bismuth oxyselenide (Bi2O2Se) in I4/mmm, at 5 GPa / r²SCAN / minimum optical phonon frequency ω_min at the Γ point (imaginary modes negative): 64.57 cm⁻¹ / directionally averaged linear coefficient of thermal expansion (CTE) at room temperature: 12.47 ppm/K / linear thermal expansion coefficient perpendicular to the c axis at room temperature: 11.64 ppm/K / linear thermal expansivity along c at room temperature: 14.14 ppm/K / Grüneisen coefficient at a temperature of 300 K: 1.952 / C_p at room temperature: 113.20 J/(mol K) [measured: Bi2O2Se (I4/mmm) at ambient pressure: linear thermal expansion coefficient 28.2 10⁻⁶/K (along c, 298 to 398 K, X-ray diffraction)]
SnSi2 in I-4m2 / PBEsol / minimum optical phonon frequency ω_min at the Γ point (imaginary modes negative): 63.58 cm⁻¹ / directionally averaged linear coefficient of thermal expansion (CTE) at room temperature: 3.654 ppm/K / Grüneisen coefficient at a temperature of 300 K: 0.522 / C_p at room temperature: 65.31 J/(mol K) / S(298.15 K): 82.71 J/(mol K)
In4P2AsSb in I-4 / PBEsol / minimum optical phonon frequency ω_min at the Γ point (imaginary modes negative): 49.36 cm⁻¹ / directionally averaged linear coefficient of thermal expansion (CTE) at room temperature: 4.419 ppm/K / Grüneisen coefficient at a temperature of 300 K: 0.544 / C_p at room temperature: 187.28 J/(mol K) / S(298.15 K): 296.72 J/(mol K)
PbSnSi2O8 in Cmm2 / PBEsol / minimum optical phonon frequency ω_min at the Γ point (imaginary modes negative): 100.9 cm⁻¹ / directionally averaged linear coefficient of thermal expansion (CTE) at room temperature: 5.936 ppm/K / Grüneisen coefficient at a temperature of 300 K: 1.268 / C_p at room temperature: 211.3 J/(mol K) / S(298.15 K): 186.1 J/(mol K)
silver antimonate (AgSbO3) in C2/m / PBEsol / minimum optical phonon frequency ω_min at the Γ point (imaginary modes negative): 64.01 cm⁻¹ / directionally averaged linear coefficient of thermal expansion (CTE) at room temperature: 8.442 ppm/K / Grüneisen coefficient at a temperature of 300 K: 0.896 / C_p at room temperature: 98.75 J/(mol K) / S(298.15 K): 120.85 J/(mol K)
aluminum arsenide (AlAs) in P42/mnm / r²SCAN / minimum optical phonon frequency ω_min at the Γ point (imaginary modes negative): 22.74 cm⁻¹ / directionally averaged linear coefficient of thermal expansion (CTE) at room temperature: 4.053 ppm/K / Grüneisen coefficient at a temperature of 300 K: 0.550 / C_p at room temperature: 44.14 J/(mol K) / S(298.15 K): 54.48 J/(mol K) [measured: AlAs (F-43m): linear thermal expansion coefficient 5.2 10⁻⁶/K (300 K), Grüneisen parameter 0.66 (high-temperature value, thermal expansion); AlAs (cubic, F-43m): heat capacity 45.8 J/(mol K) (300 K), standard entropy 60.2 J/(mol K) (298 K)]
Ru2HfGe in P4/mmm / PET-OMAD-S (machine-learned potential) / minimum optical phonon frequency ω_min at the Γ point (imaginary modes negative): 117.1 cm⁻¹ / directionally averaged linear coefficient of thermal expansion (CTE) at room temperature: 7.964 ppm/K / linear thermal expansion coefficient perpendicular to the c axis at room temperature: 6.609 ppm/K / linear thermal expansivity along c at room temperature: 10.67 ppm/K / Grüneisen coefficient at a temperature of 300 K: 1.974 / C_p at room temperature: 95.36 J/(mol K)
InTi in P4/mmm / r²SCAN / minimum optical phonon frequency ω_min at the Γ point (imaginary modes negative): 172.5 cm⁻¹ / directionally averaged linear coefficient of thermal expansion (CTE) at room temperature: 11.09 ppm/K / Grüneisen coefficient at a temperature of 300 K: 1.686 / C_p at room temperature: 49.02 J/(mol K) / S(298.15 K): 67.24 J/(mol K)
anti-CdI2-type dititanium oxide (Ti2O) / PBEsol / minimum optical phonon frequency ω_min at the Γ point (imaginary modes negative): 163.3 cm⁻¹ / directionally averaged linear coefficient of thermal expansion (CTE) at room temperature: 7.589 ppm/K / linear thermal expansion coefficient perpendicular to the c axis at room temperature: 6.896 ppm/K / linear thermal expansivity along c at room temperature: 8.973 ppm/K / Grüneisen coefficient at a temperature of 300 K: 1.541 / C_p at room temperature: 63.12 J/(mol K)
TlCuHfSe3 in Cmcm / PBEsol / minimum optical phonon frequency ω_min at the Γ point (imaginary modes negative): 28.60 cm⁻¹ / directionally averaged linear coefficient of thermal expansion (CTE) at room temperature: 22.41 ppm/K / Grüneisen coefficient at a temperature of 300 K: 1.549 / C_p at room temperature: 149.16 J/(mol K) / S(298.15 K): 261.72 J/(mol K)
TiSi2-type Al2Ru, at 8 GPa / LDA / minimum optical phonon frequency ω_min at the Γ point (imaginary modes negative): 146.7 cm⁻¹ / directionally averaged linear coefficient of thermal expansion (CTE) at room temperature: 6.453 ppm/K / Grüneisen coefficient at a temperature of 300 K: 1.597 / C_p at room temperature: 63.39 J/(mol K) / S(298.15 K): 60.39 J/(mol K) [measured: Al2Ru (orthorhombic TiSi2 type, Fddd) at ambient pressure: heat capacity 62.01 J/(mol K) (ceramic, 300 K, laser flash)]
ZnMgO2 in P-4m2 / PET-OMAD-S (machine-learned potential) / minimum optical phonon frequency ω_min at the Γ point (imaginary modes negative): 174.5 cm⁻¹ / directionally averaged linear coefficient of thermal expansion (CTE) at room temperature: 4.041 ppm/K / Grüneisen coefficient at a temperature of 300 K: 0.577 / C_p at room temperature: 77.44 J/(mol K) / S(298.15 K): 76.80 J/(mol K)
rhombohedral BTO (BaTiO3), at 8 GPa / PBEsol / minimum optical phonon frequency ω_min at the Γ point (imaginary modes negative): 68.74 cm⁻¹ / directionally averaged linear coefficient of thermal expansion (CTE) at room temperature: 3.140 ppm/K / linear thermal expansion coefficient perpendicular to the c axis at room temperature: 5.005 ppm/K / linear thermal expansivity along c at room temperature: -0.592 ppm/K / Grüneisen coefficient at a temperature of 300 K: 0.664 / C_p at room temperature: 100.20 J/(mol K) [measured: BaTiO3 (P4mm) at ambient pressure: linear thermal expansion coefficient 6.2 10⁻⁶/K (single crystal, along c, 277 to 293 K); BaTiO3 (tetragonal perovskite, P4mm) at ambient pressure: linear thermal expansion coefficient 6.3 10⁻⁶/K (293 K, average over directions), Grüneisen parameter 1 (293 K); BaTiO3 (tetragonal, P4mm) at ambient pressure: linear thermal expansion coefficient 15.7 10⁻⁶/K (single crystal, in the basal plane, 293 K), heat capacity 102 J/(mol K)]
silver telluride (Ag2Te) in P212121 / PET-OMAD-S (machine-learned potential) / minimum optical phonon frequency ω_min at the Γ point (imaginary modes negative): 32.07 cm⁻¹ / directionally averaged linear coefficient of thermal expansion (CTE) at room temperature: 20.84 ppm/K / Grüneisen coefficient at a temperature of 300 K: 2.127 / C_p at room temperature: 76.38 J/(mol K) / S(298.15 K): 149.91 J/(mol K) [measured: Ag2Te (SOL-A (low-temperature), P21/c): heat capacity 20.312 cal/(mol K) (298 K); Ag2Te (monoclinic, P21/c): standard entropy 155 J/(mol K) (298 K)]
hafnium silicon selenide (HfSiSe) in P4/nmm / PBEsol / minimum optical phonon frequency ω_min at the Γ point (imaginary modes negative): 96.92 cm⁻¹ / directionally averaged linear coefficient of thermal expansion (CTE) at room temperature: 9.109 ppm/K / Grüneisen coefficient at a temperature of 300 K: 1.553 / C_p at room temperature: 69.03 J/(mol K) / S(298.15 K): 85.50 J/(mol K)
Mg3BN3 in P4/mmm / r²SCAN / minimum optical phonon frequency ω_min at the Γ point (imaginary modes negative): 152.3 cm⁻¹ / directionally averaged linear coefficient of thermal expansion (CTE) at room temperature: 11.18 ppm/K / linear thermal expansion coefficient perpendicular to the c axis at room temperature: 13.82 ppm/K / linear thermal expansivity along c at room temperature: 5.891 ppm/K / Grüneisen coefficient at a temperature of 300 K: 1.562 / C_p at room temperature: 123.55 J/(mol K)
SnAgSc2 in Fm-3m / r²SCAN / minimum optical phonon frequency ω_min at the Γ point (imaginary modes negative): 85.92 cm⁻¹ / directionally averaged linear coefficient of thermal expansion (CTE) at room temperature: 14.12 ppm/K / Grüneisen coefficient at a temperature of 300 K: 1.845 / C_p at room temperature: 100.36 J/(mol K) / S(298.15 K): 164.60 J/(mol K)
YScN2 in P4/nmm / PBEsol / minimum optical phonon frequency ω_min at the Γ point (imaginary modes negative): 135.8 cm⁻¹ / directionally averaged linear coefficient of thermal expansion (CTE) at room temperature: 9.128 ppm/K / linear thermal expansion coefficient perpendicular to the c axis at room temperature: 8.741 ppm/K / linear thermal expansivity along c at room temperature: 9.902 ppm/K / Grüneisen coefficient at a temperature of 300 K: 1.934 / C_p at room temperature: 81.44 J/(mol K)
Al2MgSe4 in I-42m / PBEsol / minimum optical phonon frequency ω_min at the Γ point (imaginary modes negative): 85.18 cm⁻¹ / directionally averaged linear coefficient of thermal expansion (CTE) at room temperature: 7.336 ppm/K / Grüneisen coefficient at a temperature of 300 K: 0.542 / C_p at room temperature: 159.18 J/(mol K) / S(298.15 K): 225.61 J/(mol K)
SnSc2Mg in P4/mmm / PET-OMAD-S (machine-learned potential) / minimum optical phonon frequency ω_min at the Γ point (imaginary modes negative): 141.6 cm⁻¹ / directionally averaged linear coefficient of thermal expansion (CTE) at room temperature: 9.909 ppm/K / Grüneisen coefficient at a temperature of 300 K: 1.002 / C_p at room temperature: 94.92 J/(mol K) / S(298.15 K): 130.88 J/(mol K)
InGa3Al2N6 in Pmm2 / PBEsol / minimum optical phonon frequency ω_min at the Γ point (imaginary modes negative): 94.49 cm⁻¹ / mean high-frequency relative permittivity: 5.832 / directionally averaged linear coefficient of thermal expansion (CTE) at room temperature: 3.561 ppm/K / Grüneisen coefficient at a temperature of 300 K: 0.785 / C_p at room temperature: 208.6 J/(mol K) / S(298.15 K): 189.7 J/(mol K)
AlGaSb2 in Pmm2 / r²SCAN / minimum optical phonon frequency ω_min at the Γ point (imaginary modes negative): 47.65 cm⁻¹ / directionally averaged linear coefficient of thermal expansion (CTE) at room temperature: 5.331 ppm/K / Grüneisen coefficient at a temperature of 300 K: 0.663 / C_p at room temperature: 93.20 J/(mol K) / S(298.15 K): 141.20 J/(mol K)
AgHf in P4/nmm / PBEsol / minimum optical phonon frequency ω_min at the Γ point (imaginary modes negative): 120.8 cm⁻¹ / directionally averaged linear coefficient of thermal expansion (CTE) at room temperature: 9.602 ppm/K / Grüneisen coefficient at a temperature of 300 K: 1.765 / C_p at room temperature: 49.88 J/(mol K) / S(298.15 K): 81.00 J/(mol K)
AgPtMg2 in P4/mmm / r²SCAN / minimum optical phonon frequency ω_min at the Γ point (imaginary modes negative): 83.16 cm⁻¹ / directionally averaged linear coefficient of thermal expansion (CTE) at room temperature: 15.98 ppm/K / Grüneisen coefficient at a temperature of 300 K: 1.856 / C_p at room temperature: 96.56 J/(mol K) / S(298.15 K): 141.80 J/(mol K)
SiGe in P-6m2 / PBEsol / minimum optical phonon frequency ω_min at the Γ point (imaginary modes negative): 66.55 cm⁻¹ / directionally averaged linear coefficient of thermal expansion (CTE) at room temperature: 3.861 ppm/K / linear thermal expansion coefficient perpendicular to the c axis at room temperature: 3.646 ppm/K / linear thermal expansivity along c at room temperature: 4.292 ppm/K / Grüneisen coefficient at a temperature of 300 K: 0.557 / C_p at room temperature: 43.18 J/(mol K)
Ti6PdSn in Pm-3 / PBEsol / minimum optical phonon frequency ω_min at the Γ point (imaginary modes negative): 120.2 cm⁻¹ / directionally averaged linear coefficient of thermal expansion (CTE) at room temperature: 10.04 ppm/K / Grüneisen coefficient at a temperature of 300 K: 1.665 / C_p at room temperature: 195.20 J/(mol K) / S(298.15 K): 248.08 J/(mol K)
Al2In3P5 in I-4m2 / PET-OMAD-S (machine-learned potential) / minimum optical phonon frequency ω_min at the Γ point (imaginary modes negative): 54.85 cm⁻¹ / directionally averaged linear coefficient of thermal expansion (CTE) at room temperature: 2.387 ppm/K / Grüneisen coefficient at a temperature of 300 K: 0.330 / C_p at room temperature: 219.5 J/(mol K) / S(298.15 K): 289.1 J/(mol K)
In2Mg6N in Fm-3m / PET-OMAD-S (machine-learned potential) / minimum optical phonon frequency ω_min at the Γ point (imaginary modes negative): 85.61 cm⁻¹ / directionally averaged linear coefficient of thermal expansion (CTE) at room temperature: 20.24 ppm/K / Grüneisen coefficient at a temperature of 300 K: 1.531 / C_p at room temperature: 210.69 J/(mol K) / S(298.15 K): 274.68 J/(mol K)
Ca5SSe4 in Immm / PET-OMAD-S (machine-learned potential) / minimum optical phonon frequency ω_min at the Γ point (imaginary modes negative): 76.18 cm⁻¹ / directionally averaged linear coefficient of thermal expansion (CTE) at room temperature: 15.52 ppm/K / Grüneisen coefficient at a temperature of 300 K: 1.491 / C_p at room temperature: 241.8 J/(mol K) / S(298.15 K): 342.4 J/(mol K)
GaAlPSb in Pmm2 / PBEsol / minimum optical phonon frequency ω_min at the Γ point (imaginary modes negative): 71.74 cm⁻¹ / directionally averaged linear coefficient of thermal expansion (CTE) at room temperature: 4.583 ppm/K / Grüneisen coefficient at a temperature of 300 K: 0.592 / C_p at room temperature: 90.00 J/(mol K) / S(298.15 K): 121.20 J/(mol K)
Al3GaSb3As in Pm / r²SCAN / minimum optical phonon frequency ω_min at the Γ point (imaginary modes negative): 51.87 cm⁻¹ / directionally averaged linear coefficient of thermal expansion (CTE) at room temperature: 5.409 ppm/K / Grüneisen coefficient at a temperature of 300 K: 0.697 / C_p at room temperature: 183.36 J/(mol K) / S(298.15 K): 256.64 J/(mol K)
silicon carbide (SiC) in Pnnm / PBEsol / minimum optical phonon frequency ω_min at the Γ point (imaginary modes negative): 190.8 cm⁻¹ / directionally averaged linear coefficient of thermal expansion (CTE) at room temperature: 2.258 ppm/K / Grüneisen coefficient at a temperature of 300 K: 0.631 / C_p at room temperature: 28.90 J/(mol K) / S(298.15 K): 19.230 J/(mol K) [measured: SiC (phase not stated): Grüneisen parameter 0.76 (high-temperature value, thermal expansion); SiC (α, P63mc): linear thermal expansion coefficient 4 10⁻⁶/K (polycrystal, 298 to 673 K), heat capacity 27.69 J/(mol K), standard entropy 16.6 J/(mol K) (298 K)]